First-principles data

compound  symmetry  system  observed  theory  remark  result
trigonal HfSn$_{3}$S$_{4}$Se$_{4}$  #156  neutral missing selenium atom (site 1 of 4), 36-atom supercell  -  HSE06+D3(BJ)  -  computed widest gap near the Fermi level 0.943 eV; computed gap between filled and empty levels 0.943 eV
HfSnO4  Pmn21  La substituting for Hf, 1 in 4  -  HSE06 hybrid DFT  -  computed widest gap near the Fermi level 3.580 eV; computed gap between filled and empty levels 0.000 eV
monoclinic GdBiO$_{3}$  #8  neutral missing oxygen atom (site 2 of 4), 30-atom supercell  undoped GdBiO3 (fluorite-type cubic, Fm-3m): band gap 2.25 eV (powder, UV-Vis diffuse reflectance)  HSE06 hybrid DFT  -  computed widest gap near the Fermi level 2.117 eV; computed gap between filled and empty levels 1.516 eV; net spin moment of the cell 42 μB; largest spin moment on one atom 6.918 μB
trigonal Ba$_{2}$MgF$_{6}$  #164  -  -  M06-HF  -  computed widest gap near the Fermi level 17.63 eV; computed gap between filled and empty levels 17.63 eV
orthorhombic strontium hafnium oxide  #62  strontium-site vanadium, substituted fraction x = 1/8  SrHfO3 (Pnma): band gap 6.1 eV (film, spectroscopic ellipsometry)  HSEsol  -  computed widest gap near the Fermi level 3.081 eV; computed gap between filled and empty levels 3.081 eV; net spin moment of the cell 3 μB; largest spin moment on one atom 2.366 μB
rhombohedral graphite (carbon)  -  substitutional lithium impurity, substituted fraction x = 1/50  undoped C (diamond): band gap 5.5 eV (indirect, CVD diamond, EELS)  HSE06 hybrid DFT  -  computed widest gap near the Fermi level 0.387 eV; computed gap between filled and empty levels 0.387 eV; net spin moment of the cell 3 μB; largest spin moment on one atom 0.470 μB
Ba3VO5  I4/mcm  neutral Ba vacancy (10-fold site), 36-atom cell  -  HSE06 hybrid DFT  -  computed widest gap near the Fermi level 2.136 eV; computed gap between filled and empty levels 2.136 eV; net spin moment of the cell 2 μB; largest spin moment on one atom 0.757 μB
monoclinic Ga$_{5}$AlAs$_{5}$Sb  #6  -  -  DFT (PBEsol)  -  computed widest gap near the Fermi level 0.203 eV; computed gap between filled and empty levels 0.203 eV
trigonal Li$_{2}$BaMnV$_{2}$O$_{8}$  #147  neutral lithium interstitial, 42-atom supercell  -  HSE06 hybrid DFT  -  computed widest gap near the Fermi level 2.299 eV; computed gap between filled and empty levels 2.299 eV; net spin moment of the cell 16 μB; largest spin moment on one atom 4.404 μB
rhombohedral GaAl$_{6}$Sb$_{7}$  #160  neutral gallium-on-antimony antisite defect (site 2 of 7), 42-atom supercell  -  HSE06 hybrid DFT  doubtful  computed widest gap near the Fermi level 0.695 eV
monoclinic ordered AgTe$_{0.5}$S$_{0.5}$  #7  neutral missing sulfur atom, 32-atom supercell  -  DFT (PBEsol)  -  computed widest gap near the Fermi level 0.219 eV; computed gap between filled and empty levels 0.219 eV
orthorhombic CsMg$_{2}$Cd$_{2}$As$_{3}$  #47  cadmium-site aluminum, substituted fraction x = 1/8  -  HSE06 hybrid DFT  -  computed widest gap near the Fermi level 0.849 eV; computed gap between filled and empty levels 0.000 eV
SrGeP2O8  C2/c  -  -  r2SCAN meta-GGA  -  computed widest gap near the Fermi level 5.301 eV; computed gap between filled and empty levels 5.301 eV
monoclinic zirconium(IV) oxide  -  zirconium-site bismuth, substituted fraction x = 1/16  undoped ZrO2 (P21/c): band gap 5.5 eV  HSEsol  -  computed widest gap near the Fermi level 2.669 eV; computed gap between filled and empty levels 0.994 eV; net spin moment of the cell 1 μB; largest spin moment on one atom 0.177 μB
TlSe-type In$_{0.5}$Ga$_{0.5}$Te  -  indium-site yttrium, substituted fraction x = 1/8  -  HSE06 hybrid DFT  -  computed widest gap near the Fermi level 0.283 eV; computed gap between filled and empty levels 0.000 eV
orthorhombic perovskite zinc metagermanate  -  germanium-site palladium, substituted fraction x = 1/8  -  HSE06 hybrid DFT  -  computed widest gap near the Fermi level 3.485 eV; computed gap between filled and empty levels 3.485 eV
ZnSiO3  Ibam  Co substituting for Zn, 1 in 8  -  DFT (PBEsol)  -  computed widest gap near the Fermi level 0.949 eV; computed gap between filled and empty levels 0.949 eV
magnesium metagermanate ilmenite  -  -  MgGeO3 (Pbca): optical gap 5.68 eV (polycrystal, 295 K, diffuse reflectance)  HSE06 hybrid DFT  -  computed widest gap near the Fermi level 6.004 eV; computed gap between filled and empty levels 6.004 eV
rhombohedral Sr$_{4}$SnO$_{6}$  #167  -  -  HSE06 hybrid DFT  -  computed widest gap near the Fermi level 4.690 eV; computed gap between filled and empty levels 4.690 eV
RhSrNaF6  P312  La_{Sr}, with 25% lanthanum  -  ωB97X  -  computed widest gap near the Fermi level 3.539 eV; computed gap between filled and empty levels 0.000 eV; net spin moment of the cell 1 μB; largest spin moment on one atom 0.448 μB
2H-chromium disulfide  -  -  -  DD-RSH-CAM  -  computed widest gap near the Fermi level 0.857 eV; computed gap between filled and empty levels 0.857 eV
cubic trihafnium tetranitride  -  hafnium-site manganese, Mn doping level: 8.33%  undoped Hf3N4 (cubic (c-Hf3N4), I-43d): band gap 1.8 eV  DSH  doubtful: the moment doesn't fit the electron count, so bands are partly filled on this k-mesh  computed widest gap near the Fermi level 0.217 eV; computed gap between filled and empty levels 0.000 eV; net spin moment of the cell 3.75 μB; largest spin moment on one atom 4.036 μB
2H-MoS2  P63/mmc  Hf substituting for Mo, 12.5% Hf  -  r2SCAN+D3(BJ)  -  computed widest gap near the Fermi level 0.300 eV; computed gap between filled and empty levels 0.000 eV
vacancy-ordered double perovskite potassium hexachlorotitanate(IV)  #225  -  -  DD-RSH-CAM  -  computed widest gap near the Fermi level 5.407 eV; computed gap between filled and empty levels 5.407 eV